DFT results

pyrite-type N2Si, -2% uniaxial strain along [111]
functional: r²SCAN
unit-cell edge length a: 4.416 Å
density ρ: 4.328 g/cm3
mean NN distance: 1.603 Å
shortest N nearest-neighbour distance: 1.461 Å
longest N bond length in the first coordination shell: 1.469 Å
mean strain normal to the load axis: 0.185 %
experimental value: unstrained N2Si (Pa-3): a = 4.437 Å

ordered ZrS0.5Se1.5 [P1]
functional: rVV10
remark: doubtful: it relaxed to a cell whose proportions differ from the given one's by over 8%
volume per atom: 25 Å^3/atom

Ir2LaTiZn [I-4m2]
functional: r²SCAN
B_0: 139 GPa

iron(II) carbonate [C2/c]
functional: HSE06
calculated lowest direct bandgap: 3.92 eV

Cu2DyPb2 [I4/mmm]
functional: BEEF-vdW
total magnetic moment per atom: 0.9 μB/atom

PtGaGe [F-43m]
functional: r²SCAN
number of electrons in occupied 5d states per Pt atom: 8.9
occupied Pt 5d band center relative to the Fermi level: -4.15 eV
number of electrons in occupied 4s states per Ga atom: 1.2
occupied Ga 4s band center relative to the Fermi level: -6.69 eV
number of electrons in occupied 4p states per Ga atom: 1.9
occupied Ga 4p band center relative to the Fermi level: -4.42 eV

Nb8Pd [Fmmm]
functional: r²SCAN
nearest-neighbour spacing d(Nb–Nb): 2.80 Å
minimum niobium–palladium bond distance d_min: 2.83 Å

Co6La12Sr [Im-3]
functional: r2SCAN + spin-orbit coupling
orbital moment μ_L of La for b-axis magnetisation: -0.002 Bohr magnetons
orbital contribution to the Sr magnetic moment with spins oriented along the a axis: 0.002 Bohr magnetons
orbital contribution to the La magnetic moment with spins oriented along the a axis: -0.003 Bohr magnetons

BaO3V [Pm-3m]
functional: r2SCAN+U
Re(ε) at 633 nm: 5.3
Im(ε) at 633 nm: 0.26

ZrOF2 [Pca21]
functional: r2SCAN+rVV10
V_zz at the Zr nucleus: -3.68 ×10²¹ V/m²
Zr quadrupolar asymmetry parameter η_Q: 0.04
size of the Zr NMR quadrupolar coupling C_Q: 15.7 MHz
highest nuclear quadrupole resonance frequency of zirconium: 4.70 MHz
V_zz at the O nucleus: -3.44 ×10²¹ V/m²
O quadrupolar asymmetry parameter η_Q: 0.25

MgO6Ra2U [Fm-3m]
functional: r2SCAN shifted to the HSE06 gap
photon energy at which the direct absorption coefficient reaches 10 μm⁻¹: 4.75 eV
direct optical absorption coefficient α at λ = 589 nm: 0.00 per μm
photovoltaic efficiency limit of a 0.5 μm film from direct optical transitions: 0.1 %

ordered Ba0.5Sr0.5Zn [P4/mmm], neutral point defect V_Ba, 32-atom cell, from the pure elements
functional: PBEsol
defect formation enthalpy ΔH_f: 2.0 eV